Simulation summary

PBEsol, quasi-harmonic to first order run on PbNbS2 in P6_3/mmc, No. 194 finished: mean linear thermal expansion at 300 K by PBEsol = 9.1 10⁻⁶/K, mean linear thermal expansion from 300 to 1000 K by PBEsol = 9.8 10⁻⁶/K, mean Grüneisen parameter at 300 K by PBEsol = 1.21, thermal pressure coefficient at 300 K by PBEsol = 2.11 MPa/K, thermal expansion along a at 300 K by PBEsol = 8.5 10⁻⁶/K, thermal expansion along b at 300 K by PBEsol = 8.5 10⁻⁶/K
DFT-PBEsol run on rock salt columbium carbide finished: volume = 11.0 Å³/atom [experiment: volume 11.16 Å³/atom (diffraction)]
DFT-r2SCAN run on Na3Al3(BO3)4 in I-43d, No. 220 finished: volume = 14.1 Å³/atom
DFT-PBE run on YPt2Si in Pnma, No. 62 finished: computed band gap = 0.00 eV
DFT-r2SCAN run on Li2BaGe in Pmmn, No. 59 finished: density = 3.71 g/cm³, energy above competing phases = -22 meV/atom, cohesive energy = 2.74 eV/atom, states at Fermi level = 0.08 per eV per atom
DFT-PBEsol run on WRu2Al in Fm-3m finished: mean Fermi velocity = 2.443 10⁵ m/s, shear modulus (Hill average) = 58.02 GPa, Young's modulus (Hill average) = 162.8 GPa, elastic constant C11 = 300.7 GPa, elastic constant C12 = 269.4 GPa, elastic constant C44 = 127.8 GPa
DFT (LDA) run on Bi2Te2Se in R-3m, No. 166, atomically thin sheet, 1-layer-thick film finished: cleavage energy = 0.28 J/m2
DFT-r2SCAN run on Sr2PtH6 in Fm-3m, No. 225 finished: density = 5.56 g/cm³, energy above competing phases = 141 meV/atom, cohesive energy = 3.12 eV/atom, states at Fermi level = 0.30 per eV per atom
DFT-r2SCAN run on Ac2IrTl4In4 in P4/mmm, No. 123 finished: formation energy = -0.41 eV/atom
r2SCAN with independent particles and HSE06's gap, at 589 nm run on defect chalcopyrite CdAl2Se4 in I-4 finished: birefringence at 589 nm, if that lies below the direct gap = 0.020, refractive index at 589 nm, if that lies below the direct gap = 2.48
DFT (LDA) run on ordered In0.5Ga0.5S in P6_3mc, No. 186 finished: formation energy = -0.67 eV/atom
r2SCAN+rVV10 (on a learned potential's structures, which DFT didn't relax again where its forces were small, with any size correction from that potential's own relaxations) run on ordered Mg0.5Cd0.5Se0.25S0.75 in P-4m2, No. 115, ion: Mg, by: vacancy, directions: 1 finished: migration barrier for Mg by vacancies along the easiest path = 0.61 eV
PBE+D3(BJ) run on brucite-type CdH2O2 finished: volume = 10.1 Å³/atom [experiment: CdH2O2 (Cm): volume 9.85 Å³/atom (diffraction)]
r2SCAN+rVV10 run on CuSnNbS5 in P21/m finished: magnetic moment = 0.00 μB/atom
r2SCAN+rVV10 run on Cs2CaICl3 in Cmcm, No. 63 finished: computed band gap = 4.87 eV
DFT-HSE06 run on olivine-type calcium thiosilicate finished: computed band gap = 4.26 eV